D019 WIr₃ [P6₃/mmc] | GGA-PBEsol | lattice constant a 5.490 Å | lattice constant c 4.382 Å | density 22.08 g/cm³ | mean distance to the nearest neighbour 2.703 Å [experimental value: a = 5.496, c = 4.39 Å (diffraction)]
2H delafossite AgAlO₂ | HSE | lattice constant a 2.888 Å | lattice constant c 12.22 Å | density 6.280 g/cm³ | mean distance to the nearest neighbour 1.966 Å | shortest distance from Al to its first shell of neighbours 1.921 Å | longest distance from Al to its first shell of neighbours 1.921 Å [experimental value: a = 2.896, c = 12.219 Å (2H, single crystal, X-ray diffraction)]
rhombohedral ScZn₃AlO₆ [R3m] | GGA-PBEsol | lattice constant a 3.213 Å | lattice constant c 41.14 Å | density 4.930 g/cm³ | mean distance to the nearest neighbour 1.943 Å
orthorhombic AlBN₂ [Pmn2₁], biaxially strained by -0.5% in the (001) plane | r²SCAN | lattice constant a 2.816 Å | lattice constant b 4.992 Å | lattice constant c 4.532 Å | density 3.431 g/cm³ | mean distance to the nearest neighbour 1.633 Å | shortest distance from N to its first shell of neighbours 1.541 Å
B2 RuGa [Pm-3m] | r2SCAN+D4 | lattice constant a 2.990 Å [experimental value: a = 3.01 Å (diffraction)]
SiP, ultrathin sheet, parallel-stacked bilayer, P on top of P | HSE06+D3 | lattice constant a 3.497 Å | mean distance to the nearest neighbour 2.253 Å | height between the outermost atoms 12.70 Å | spacing of the two layers' centres 8.340 Å
tetragonal NaBe₄As₃ [P4/mmm], mercury substitutional on sodium, 1/8 substitution | r²SCAN | lattice constant a 3.712 Å | lattice constant c 9.657 Å | mean distance from the doped site to its 8 nearest neighbours 3.355 Å | change in volume per atom 1.729 %
tetragonal K₂CdTiO₄ [I-4], zirconium substitutional on titanium, 1/4 substitution | r²SCAN | lattice constant a 5.926 Å | lattice constant c 8.108 Å | mean distance from the doped site to its 4 nearest neighbours 1.970 Å | change in volume per atom 2.139 %
Cu2InAlOSe3 [P1] | r²SCAN | lattice constant a 5.431 Å | lattice constant b 5.435 Å | lattice constant c 6.577 Å | density 5.463 g/cm³ | mean distance to the nearest neighbour 2.150 Å
LuScMn4C4 [F222], +1.2% biaxial strain in the (001) plane | r²SCAN | lattice constant a 6.277 Å | lattice constant b 8.189 Å | lattice constant c 8.501 Å | density 7.414 g/cm³ | mean distance to the nearest neighbour 1.997 Å | shortest distance from C to its first shell of neighbours 1.877 Å
KBiSe2 [R-3m] | RPBE | lattice constant a 4.380 Å | lattice constant c 23.739 Å [experimental value: a = 4.264, c = 23.029 Å (298 K, diffraction)]
tetragonal LaRh₂Si₂N [I4/mmm], fluorine substitutional on nitrogen, 1/5 substitution | r²SCAN | lattice constant a 4.076 Å | lattice constant c 11.60 Å | mean distance from the doped site to its 2 nearest neighbours 2.289 Å | change in volume per atom 1.245 %